r2SCAN meta-GGA run on FeRuIr4 (Cmc21) finished: cell volume per atom = 14 Å³/atom
r2SCAN meta-GGA run on Rb2TlAcF8 (No. 10) finished: cell volume per atom = 18 Å³/atom
rVV10 run on Pu4BiAs3 (Pm-3m) finished: cell volume per atom = 28 Å³/atom
HSE06 hybrid DFT run on zinc-blende ZnTe finished: cell volume per atom = 29 Å³/atom [experiment: volume 28.22 Å³/atom (diffraction)]
r2SCAN meta-GGA run on NbV3Mo2Si2 (No. 25) finished: cell volume per atom = 14 Å³/atom
r2SCAN+rVV10 run on In5Te (No. 8) finished: cell volume per atom = 28 Å³/atom
r2SCAN meta-GGA run on Ca2Pt2In3Ge (Cm) finished: cell volume per atom = 22 Å³/atom
r2SCAN meta-GGA run on MnCu7 (No. 225) finished: cell volume per atom = 12 Å³/atom
vdW-DF-cx run on scandium oxysulfide (No. 164) finished: cell volume per atom = 13 Å³/atom [experiment: Sc2O2S (P63/mmc): volume 13.43 Å³/atom (diffraction)]
TM run on VRh (No. 65), under biaxial strain of +1.5% in the (100) plane finished: cell volume per atom = 14 Å³/atom [experiment: unstrained VRh (P4/mmm): volume 13.58 Å³/atom (diffraction)]
r2SCAN meta-GGA run on Au8SF6 (No. 148) finished: cell volume per atom = 16 Å³/atom
PET-OMAD-S (machine-learned potential) run on La2CuSn6 (No. 38), under biaxial strain of +3% in the (001) plane finished: cell volume per atom = 27 Å³/atom
PET-OMat-S (machine-learned potential) run on InAl3AsSb3 (No. 38) finished: cell volume per atom = 30 Å³/atom
r2SCAN meta-GGA run on fcc gallium, ISPIN = 1 finished: cell volume per atom = 18 Å³/atom [experiment: Ga (Cmcm): volume 18.68 Å³/atom (257 K, diffraction)]
r2SCAN+D3(BJ) run on AlGeS3 (P-31m) finished: cell volume per atom = 20 Å³/atom
r2SCAN meta-GGA run on NaAgGaF6 (No. 102) finished: cell volume per atom = 13 Å³/atom